Simulation summary

When ZrCl4 [I-42m, no. 121] (under 8 GPa pressure) is calculated with r2SCAN+D3(BJ), the V/N is 22.7 Å³ per atom. In experiments on ZrCl4 (P2/c) at ambient pressure, the volume is 27.82 Å³/atom (diffraction).
We ran r2SCAN meta-GGA on the 121Sb Mössbauer spectrum of CrSb(PO4)2 [P21/m] and found that its antimony isomer shift referenced to InSb is -8.85 mm/s, its quadrupolar coupling constant at the Sb nucleus is 11.93 mm/s, its main component Vzz of the EFG tensor at Sb is -27.2 ×10²¹ V/m² and its Sb quadrupolar asymmetry parameter ηQ is 0.29.
We ran r2SCAN+rVV10 on a SrTiO3(110)/InGaP2(100) [zincblende (110)] junction and found that its work of separation is 1.24 J/m2, its d_min (film–substrate) is 1.97 Å and its interface dipole is -1.87 eV.
We ran r2SCAN+rVV10 with HSE06 band edges on an In dopant on a Sn site (In(Sn)) in K3PaSn2S6 [C2/m, no. 12] (at the allowed chemical potentials that minimize its formation energy) and found that its formation energy with the Fermi level at midgap is 0.76 eV.
When the Ca5Ge3/Si(111) interface is calculated with r2SCAN meta-GGA, the specific interface energy γi is 0.388 J/m2.
When V4Mn4C [P4/mmm, no. 123] (double counting: fixed, bands: r2scan, kelvin: 600) is calculated with r2SCAN+DMFT at 600 K with a fixed double counting, paramagnetic, the charge gap of the paramagnetic DMFT solution is 0.0 eV, the correlation-induced mass enhancement calculated with DMFT is 1.35, the Sommerfeld coefficient γ per formula unit from DMFT is 20.8 mJ/(mol K²), the DMFT long-time local moment along one axis in the paramagnetic state, maximum over sites is 0.34 μ_B and the largest single-axis instantaneous local moment from dynamical mean-field theory is 1.92 μ_B.
When HgSn2Bi2 [C2/m, no. 12] is calculated with r2SCAN+rVV10, the bulk modulus K is 48 GPa.
We ran rSCAN on SrAgAs [Immm, no. 71] (remark: doubtful: it includes the strain energy of another functional's geometry) and found that its energy difference ΔE with respect to the P-6m2 phase is 105.7 meV atom⁻¹.
We ran r2SCAN+rVV10 on CaMgTe2 [R-3m, no. 166] and found that its specific heat capacity at constant volume cV (T = 298 K) is 0.301 J/g·K.
When N on O's site next to interstitial Cu in monoclinic HfO2 [P21/c] is calculated with PBE0 (remark: the host may rearrange around N_O–Cu_i(-2)), the trap level Et − Ev (0/-2) is 5.61 eV.
When a F dopant on an O site (F(O)) in BaSr2O3 [P-3m1, no. 164] (Wyckoff 2d, x = 1/3, y = 2/3, z = 0.82) is calculated with HSE06 hybrid DFT (remark: further charges may be stable), the trap level Et − Ev (+1/0) is 4.14 eV and the trap depth Ec − Et (+1/0) is 0.01 eV.
We ran r2SCAN meta-GGA on Sc3Zn2Al2 [C2/m] and found that its plasma energy is 2.81 eV, its √⟨v_F²⟩ is 3.79 ×10⁵ m/s, its figure of merit ρ0λ is 24.7 ×10⁻¹⁶ Ω m², its ωp,min is 2.57 eV, its largest intraband plasma frequency is 3.01 eV and its resistivity × MFP along the best axis is 21.8 ×10⁻¹⁶ Ω m².
We ran r2SCAN+rVV10 on InSeBr [P21/c, no. 14] and found that its hull distance is 0.0 meV atom⁻¹, its cohesion energy is 3.12 eV per atom and its calculated density is 5.33 g/cc. In the lab, InSeBr (CdCl2 type, R-3m) shows a density of 5.11 g/cm³ (experimental density, not X-ray).
When the 119Sn Mössbauer spectrum of Hf5Sn3Se [P63/mcm] is calculated with r2SCAN meta-GGA, the isomer shift (IS) at the Sn site relative to CaSnO3 or SnO2 is 1.61 mm/s, the quadrupole splitting ΔEQ of Sn is -0.93 mm/s, the main component Vzz of the EFG tensor at Sn is 11.0 ×10²¹ V/m² and the Sn quadrupolar asymmetry parameter ηQ is 0.29.
We ran SevenNet-0 (machine-learned potential) on BaSrLaBiO6 [Cm, no. 8] and found that its V/N is 17.1 Å³ per atom.
We ran r2SCAN+U on Rb2KMoF6 [Fm-3m, no. 225] and found that its stiffness coefficient c11 is 93.3 GPa, its stiffness coefficient c12 is 12.4 GPa and its stiffness coefficient c44 is 6.3 GPa.